DFT results

Na1 P1 Zn1 (No. 194) by GGA-PBEsol -> enthalpy of formation -0.41 eV per atom
Al1 B1 N4 Sc2 (No. 160) by PET-MAD-S 1.6 (machine-learned potential) -> enthalpy of formation -1.04 eV per atom
Al1 Si1 Tc2 (No. 225) by GGA-PBE -> enthalpy of formation -0.33 eV per atom
Ca1 F8 Hf1 Li2 (No. 82) by r²SCAN -> enthalpy of formation -3.86 eV per atom
Cs2 O6 S2 (No. 186) by r2SCAN+rVV10 -> enthalpy of formation -1.83 eV per atom
Hg3O2(SO4) (Cm) by r2SCAN+rVV10 -> enthalpy of formation -0.91 eV per atom [experiment: Hg3O2(SO4) (schuetteite, P3121): formation enthalpy = -932.4 kJ/mol (298.15 K)]
Cd4 Se3 Te1 (No. 8) by PET-OMAD-S (machine-learned potential) -> enthalpy of formation -0.51 eV per atom
C2 Si1 Ta1 (No. 115) by r2SCAN+SOC (remark: doubtful: it includes the strain energy of another functional's geometry) -> enthalpy of formation -0.08 eV per atom
Na2 Nb3 Se6 (No. 189) by GGA-PBE -> enthalpy of formation -1.01 eV per atom
Cs1 Mo1 N2 (No. 227) by r²SCAN -> enthalpy of formation -0.59 eV per atom
F7 Fe2 (No. 74) by PBE+U -> enthalpy of formation -2.40 eV per atom
La1 Ni1 P1 (No. 187) by r²SCAN -> enthalpy of formation -1.26 eV per atom
K2 N12 Zn1 (No. 81) by r²SCAN -> enthalpy of formation 0.10 eV per atom
rock salt ZrN by vdW-DF -> enthalpy of formation -1.96 eV per atom [experiment: formation enthalpy = -365.5 kJ/mol (B1)]
CdGeN2 (Pna21) by r²SCAN -> enthalpy of formation -0.10 eV per atom
Ca1 Fe1 H6 Na1 (No. 216) by r²SCAN -> enthalpy of formation -0.35 eV per atom
Pd1 S4 Se2 Zr2 (No. 164) by r2SCAN+rVV10 -> enthalpy of formation -1.29 eV per atom
Fe1 Mg3 Sb2 Y3 (No. 189) by GGA-PBE -> enthalpy of formation -0.55 eV per atom
Ru2 Sc1 Si2 (No. 139) by r2SCAN+rVV10 -> enthalpy of formation -0.84 eV per atom
rhombohedral BaTiO₃ by r2SCANh -> enthalpy of formation -3.43 eV per atom [experiment: BaTiO3 (tetragonal, P4mm): formation enthalpy = -1641 kJ/mol]
NaCl-type ScS by GGA-PBE -> enthalpy of formation -1.90 eV per atom [experiment: formation enthalpy = -413 kJ/mol (powder, 298 K, mass-loss Knudsen effusion)]
C2 Co1 Na1 O6 (No. 163) by r²SCAN -> enthalpy of formation -1.54 eV per atom
Gd1 Ir2 (No. 194) by r²SCAN -> enthalpy of formation -0.82 eV per atom [experiment: Gd1 Ir2 (Fd-3m): formation enthalpy = -210 kJ/mol (powder, direct synthesis calorimetry)]
rock salt LaP (No. 225) by BEEF-vdW -> enthalpy of formation -1.61 eV per atom [experiment: formation enthalpy = -72.2 kcal/mol (NaCl type)]